compound	symmetry	case	theory	remark	result	measured
SrP₂	P2₁/c, No. 14	(111̄) surface plane, P termination above P, Sr and P, from the bulk band edges	r2SCAN	-	surface electron affinity 2.8 eV	-
Ge₄S₂SeTe	C2/m, No. 12	-	HSE06	-	volume 22 Å³ per atom	-
Ca₃Hf₃MoN₈	R3̄m, No. 166	-	r2SCAN	-	electrons per atom (filled shells, Hf 5d) 2.0; band centre from the valence band top (filled shells, Hf 5d) -3.19 eV; electrons per atom (filled shells, Mo 4d) 3.7; band centre from the valence band top (filled shells, Mo 4d) -4.18 eV; electrons per atom (filled shells, N 2p) 4.3; band centre from the valence band top (filled shells, N 2p) -2.50 eV	-
La₇Br₁₂Cl	R3̄, No. 148	-	r2SCAN+rVV10	-	electrons per atom (filled shells, La 5d) 1.9; band centre from the valence band top (filled shells, La 5d) -3.37 eV; electrons per atom (filled shells, La 4f) 0.2; band centre from the valence band top (filled shells, La 4f) -2.80 eV; electrons per atom (filled shells, Br 4p) 5.3; band centre from the valence band top (filled shells, Br 4p) -5.19 eV	-
Na₂HfSnTe₄	P2/m, No. 10	-	r2SCAN+rVV10	-	states at the Fermi level per eV per atom of its element (Hf 5d) 0.16; states at the Fermi level per eV per atom of its element (Sn 5s) 0.034; states at the Fermi level per eV per atom of its element (Sn 5p) 0.002; states at the Fermi level per eV per atom of its element (Te 5s) 0.001; states at the Fermi level per eV per atom of its element (Te 5p) 0.022	-
Rb2MnSe2	Ibam	Cu substituting for Mn, 1 in 6	r2SCAN+rVV10	not the ground state	net spin moment of the cell 24 μB; largest spin moment on one atom 4.414 μB	-
HgZn4SSe4	R3m	-	TASK	-	hole mass (harmonic mean over directions) 0.424 m_e	-
Li₂GeAt₄	C2/m, No. 12	-	r2SCAN+rVV10 shifted to the HSE06 gap	-	theoretical onset above band gap 0.17 eV; onset of direct absorption at 10 per μm 2.68 eV; direct absorption at 589 nm 0.00 per μm; efficiency of an ideal solar cell 0.5 μm thick by direct absorption 17.3 %	-
La₈Rh₂Ir₃	C2/m, No. 12	-	r2SCAN	-	states at the Fermi level per eV per atom of its element (La 5d) 0.63; states at the Fermi level per eV per atom of its element (La 4f) 0.064; states at the Fermi level per eV per atom of its element (Rh 4d) 0.15; states at the Fermi level per eV per atom of its element (Ir 5d) 0.11	-
LaTaO4	C2/c	-	r2SCAN	-	static dielectric constant 22	LaTaO4 (monoclinic P21/c): static permittivity 21.2 (ceramic, 300 K, infrared reflectivity fit)
ScTiIrGa	P4mm, No. 99	-	r2SCAN	-	resistivity times mean free path along worst axis 15.3 ×10⁻¹⁶ Ω m²	-
KNaLa₂Sn₄O₁₂	I4/mmm, No. 139	-	PBEsol	-	electron effective mass 0.21 electron masses	-
Hg₂NbCl₅	I4mm, No. 107	-	r2SCAN+rVV10	-	states at the Fermi level 0.23 per eV per atom	-
indium monophosphide	-	nearest-neighbor Zn_{In}–V_{P} pair	r2SCAN	-	metastable transition level above valence band (+2/+1) 0.42 eV; metastable transition level above valence band (+1/0) 0.00 eV	-
CsPdS	C2/m, No. 12	-	r2SCAN+rVV10	-	volume 29 Å³ per atom	-
Cs₂NaSmCl₆	Fm3̄m, No. 225	holes in the valence band	HSE06	-	Seebeck coefficient at 600 K (doping 1e+18 per cm³) 800 μV/K; Seebeck coefficient at 600 K (doping 1e+19 per cm³) 602 μV/K; Seebeck coefficient at 600 K (doping 1e+20 per cm³) 403 μV/K; Seebeck coefficient at 600 K (doping 1e+21 per cm³) 205 μV/K	-
SbAsS3	Pnma	-	HSE06 + SOC	-	undoped conductivity over relaxation time (900 K) 0.00011 ×10¹⁸ per Ω m s	-
LaAgAlIn	F4̄3m, No. 216	-	PBEsol	-	longitudinal speed of sound in a polycrystal 3.530 km/s; transverse speed of sound in a polycrystal 1.514 km/s; elastic Debye temperature 180.5 K	-
Cs₃Rb₃Zn₂O₅	Cm, No. 8	-	r2SCAN shifted to the HSE06 gap	-	onset of direct absorption at 1 per μm 3.09 eV; theoretical onset above band gap 0.13 eV; onset of direct absorption at 10 per μm 4.11 eV; direct absorption at 589 nm 0.00 per μm; efficiency of an ideal solar cell 0.5 μm thick by direct absorption 3.4 %	-
LaPdIn2	Cmcm	-	r2SCAN	-	states at the Fermi level 0.77 per eV per atom	-
SrSbAs	Pm, No. 6	121Sb Mössbauer resonance	r2SCAN+rVV10	-	mean isomer shift against InSb -0.85 mm/s	-
Fr2CoS2	Ibam	-	r2SCAN+rVV10	-	field gradient Vzz (S) -3.95 ×10²¹ V/m²; field gradient's asymmetry (S) 0.20; quadrupole coupling size (S) 6.63 MHz; highest NQR line (S) 3.33 MHz	-
LiBaPt₂Sn₂	P3̄m1, No. 164	-	r2SCAN	-	wavelength (dip in reflectance) 670 nm; reflectance (dip in reflectance) 55 %	-
potassium strontium orthophosphate	Pnma, No. 62	-	r2SCAN	-	electron density of states mass 0.48 m_e; effective density of conduction states at 300 K 8.3e+18 per cm³; distance to the next conduction band 1.13 eV; hole mass 4.1 m_e; hole density of states mass 4.7 m_e; effective density of valence states at 300 K 2.6e+20 per cm³	-
alpha-plumbous oxide	-	(001) surface plane	r2SCAN+rVV10	-	surface semilocal ionisation energy 4.28 eV; surface semilocal electron affinity 2.90 eV	-
SrCu₃Sn₄O₁₂	Im3̄, No. 204	-	r2SCAN shifted to the HSE06 gap	-	onset of direct absorption at 10 per μm 4.23 eV; direct absorption at 589 nm 0.00 per μm; efficiency of an ideal solar cell 0.5 μm thick by direct absorption 0.9 %	-
Al2GeTe4	I-4	-	r2SCAN+rVV10 shifted to the HSE06 gap	-	theoretical onset above band gap 0.99 eV; onset of direct absorption at 10 per μm 1.95 eV; direct absorption at 589 nm 63 per μm; efficiency of an ideal solar cell 0.5 μm thick by direct absorption 9.2 %	-
Zn₂Mn₃O₈	P6₃mc, No. 186	-	r2SCAN+U	-	bulk modulus 169 GPa	-
strontium magnesium tetrafluoride	Cmc2₁, No. 36	-	r2SCAN	-	density 3.92 g/cm³; energy above competing phases 18 meV/atom; cohesive energy 5.19 eV/atom	SrMgF4 (Cmcm): density 3.9 g/cm³ (X-ray density, X-ray powder diffraction)
CdZn₃TeSe₃	Pm, No. 6	-	r2SCAN	without LO-TO splitting	highest zone-center phonon 214 cm⁻¹	-
Sm3ErO6	R-3	-	DD-r2SCANH	4f levels left out	theoretical band gap 6.7 eV	-
Be₂Sn₂AsP₃	C2, No. 5	holes in the valence band	r2SCAN + SOC	The undoped crystal's own electrons and holes change the coefficient by 10 μV/K or more up to 10¹⁸ per cm³ at 900 K, and the second set's often at heavier doping and lower temperature too. Those values hang on the gap, and on giving electrons and holes the same relaxation time. r2SCAN usually makes a gap too narrow. HSE06 gives these bands a gap of 1.44 eV	highest power factor over relaxation time (with a coefficient of at least 100 microvolt per K, 300 K) 6.8 ×10¹⁰ W/(m K² s); highest power factor over relaxation time (with a coefficient of at least 100 microvolt per K, 600 K) 31 ×10¹⁰ W/(m K² s)	-